Calculated properties

## InSe₃ [P1]
r2SCAN+rVV10 results
κ_L along a at 300 K (BTE, r2SCAN): 2.06 W/m·K
κ_lat,b (300 K, BTE, r2SCAN): 0.60 W/m·K
κ_L along c at 300 K (r2SCAN-BTE): 0.88 W/m·K
phonon mean free path at 50% cumulative lattice thermal conductivity at 300 K (BTE, r2SCAN): 14.2 nm
r2SCAN-BTE orientationally averaged lattice thermal conductivity at 300 K in the isotopically pure limit: 1.15 W/m·K
four-phonon scattering fraction for heat-carrying modes at 300 K from the Boltzmann transport equation with r2SCAN: 11.0 %

## HfSe₂ [P-3m1]
r2SCAN+rVV10 results
κ_L along a at 300 K (BTE, r2SCAN): 11.35 W/m·K
κ_lat,b (300 K, BTE, r2SCAN): 11.35 W/m·K
κ_L along c at 300 K (r2SCAN-BTE): 2.16 W/m·K
phonon mean free path at 50% cumulative lattice thermal conductivity at 300 K (BTE, r2SCAN): 69.0 nm
r2SCAN-BTE orientationally averaged lattice thermal conductivity at 300 K in the isotopically pure limit: 8.37 W/m·K
four-phonon scattering fraction for heat-carrying modes at 300 K from the Boltzmann transport equation with r2SCAN: 6.6 %

## MgBePb₂As₄ [I-4]
r2SCAN+rVV10 results
remark: without scattering by electrons
κ_L along a at 300 K (BTE, r2SCAN): 8.51 W/m·K
κ_lat,b (300 K, BTE, r2SCAN): 8.51 W/m·K
κ_L along c at 300 K (r2SCAN-BTE): 7.57 W/m·K
r2SCAN-BTE orientationally averaged lattice thermal conductivity at 300 K in the isotopically pure limit: 8.23 W/m·K
lattice thermal conductivity along the most conductive direction at 300 K (BTE, r2SCAN): 8.51 W/m·K

## SnS [Pnma]
r2SCAN+rVV10 results
κ_L along a at 300 K (BTE, r2SCAN): 1.43 W/m·K
κ_lat,b (300 K, BTE, r2SCAN): 4.19 W/m·K
κ_L along c at 300 K (r2SCAN-BTE): 1.78 W/m·K
phonon mean free path at 50% cumulative lattice thermal conductivity at 300 K (BTE, r2SCAN): 12.5 nm
r2SCAN-BTE orientationally averaged lattice thermal conductivity at 300 K in the isotopically pure limit: 2.52 W/m·K
four-phonon scattering fraction for heat-carrying modes at 300 K from the Boltzmann transport equation with r2SCAN: 10.4 %
lab value: thermal conductivity 1.23 W/(m K) (polycrystal, 295 K, less the electrons' part, laser flash)

## ZnAlBS₄ [I-4]
r2SCAN+rVV10 results
κ_L along a at 300 K (BTE, r2SCAN): 13.35 W/m·K
κ_lat,b (300 K, BTE, r2SCAN): 13.35 W/m·K
κ_L along c at 300 K (r2SCAN-BTE): 16.77 W/m·K
phonon mean free path at 50% cumulative lattice thermal conductivity at 300 K (BTE, r2SCAN): 195.5 nm
r2SCAN-BTE orientationally averaged lattice thermal conductivity at 300 K in the isotopically pure limit: 14.86 W/m·K
four-phonon scattering fraction for heat-carrying modes at 300 K from the Boltzmann transport equation with r2SCAN: 4.7 %

## half-Heusler LuPdSb
DFT (r2SCAN) results
κ_L along a at 300 K (BTE, r2SCAN): 7.79 W/m·K
κ_lat,b (300 K, BTE, r2SCAN): 7.79 W/m·K
κ_L along c at 300 K (r2SCAN-BTE): 7.79 W/m·K
phonon mean free path at 50% cumulative lattice thermal conductivity at 300 K (BTE, r2SCAN): 39.2 nm
r2SCAN-BTE orientationally averaged lattice thermal conductivity at 300 K in the isotopically pure limit: 7.90 W/m·K
four-phonon scattering fraction for heat-carrying modes at 300 K from the Boltzmann transport equation with r2SCAN: 5.6 %

## Pb₇GeO₁₆ [Immm]
DFT (r2SCAN) results
remark: without scattering by electrons
κ_L along a at 300 K (BTE, r2SCAN): 5.91 W/m·K
κ_lat,b (300 K, BTE, r2SCAN): 5.79 W/m·K
κ_L along c at 300 K (r2SCAN-BTE): 5.05 W/m·K
r2SCAN-BTE orientationally averaged lattice thermal conductivity at 300 K in the isotopically pure limit: 5.59 W/m·K
lattice thermal conductivity along the most conductive direction at 300 K (BTE, r2SCAN): 5.91 W/m·K

## Mg4As2O9 [P-3c1]
DFT (r2SCAN) results
κ_L along a at 300 K (BTE, r2SCAN): 10.83 W/m·K
κ_lat,b (300 K, BTE, r2SCAN): 10.83 W/m·K
κ_L along c at 300 K (r2SCAN-BTE): 10.43 W/m·K
phonon mean free path at 50% cumulative lattice thermal conductivity at 300 K (BTE, r2SCAN): 48.6 nm
r2SCAN-BTE orientationally averaged lattice thermal conductivity at 300 K in the isotopically pure limit: 10.83 W/m·K
four-phonon scattering fraction for heat-carrying modes at 300 K from the Boltzmann transport equation with r2SCAN: 3.9 %

## ordered CuGaSe₁.₅S₀.₅ [C2]
DFT (r2SCAN) results
κ_L along a at 300 K (BTE, r2SCAN): 7.33 W/m·K
κ_lat,b (300 K, BTE, r2SCAN): 6.82 W/m·K
κ_L along c at 300 K (r2SCAN-BTE): 6.71 W/m·K
phonon mean free path at 50% cumulative lattice thermal conductivity at 300 K (BTE, r2SCAN): 175.0 nm
r2SCAN-BTE orientationally averaged lattice thermal conductivity at 300 K in the isotopically pure limit: 7.05 W/m·K
four-phonon scattering fraction for heat-carrying modes at 300 K from the Boltzmann transport equation with r2SCAN: 12.6 %

## SrPd₃O₆ [Cmmm]
DFT (r2SCAN) results
remark: without scattering by electrons
κ_L along a at 300 K (BTE, r2SCAN): 35.57 W/m·K
κ_lat,b (300 K, BTE, r2SCAN): 33.54 W/m·K
κ_L along c at 300 K (r2SCAN-BTE): 36.87 W/m·K
r2SCAN-BTE orientationally averaged lattice thermal conductivity at 300 K in the isotopically pure limit: 36.68 W/m·K
lattice thermal conductivity along the most conductive direction at 300 K (r2SCAN): 36.87 W/m·K

## tellurantimony (Sb₂Te₃)
r2SCAN+D4 results
κ_L along a at 300 K (BTE, r2SCAN): 1.94 W/m·K
κ_lat,b (300 K, BTE, r2SCAN): 1.94 W/m·K
κ_L along c at 300 K (r2SCAN-BTE): 0.61 W/m·K
four-phonon scattering fraction for heat-carrying modes at 300 K from the Boltzmann transport equation with r2SCAN: 9.0 %
phonon mean free path at 50% cumulative lattice thermal conductivity at 300 K (BTE, r2SCAN): 15.9 nm
r2SCAN-BTE orientationally averaged lattice thermal conductivity at 300 K in the isotopically pure limit: 1.50 W/m·K
lab value: thermal conductivity 4 W/(m K) (in the basal plane, bulk, approximate), thermal conductivity 1 W/(m K) (along c, bulk, approximate)

## kesterite Cu2ZnSiS4 [I-4]
r2SCAN+rVV10 results
κ_L along a at 300 K (BTE, r2SCAN): 6.99 W/m·K
κ_lat,b (300 K, BTE, r2SCAN): 6.99 W/m·K
κ_L along c at 300 K (r2SCAN-BTE): 7.05 W/m·K
phonon mean free path at 50% cumulative lattice thermal conductivity at 300 K (BTE, r2SCAN): 167.7 nm
r2SCAN-BTE orientationally averaged lattice thermal conductivity at 300 K in the isotopically pure limit: 7.07 W/m·K
four-phonon scattering fraction for heat-carrying modes at 300 K from the Boltzmann transport equation with r2SCAN: 12.2 %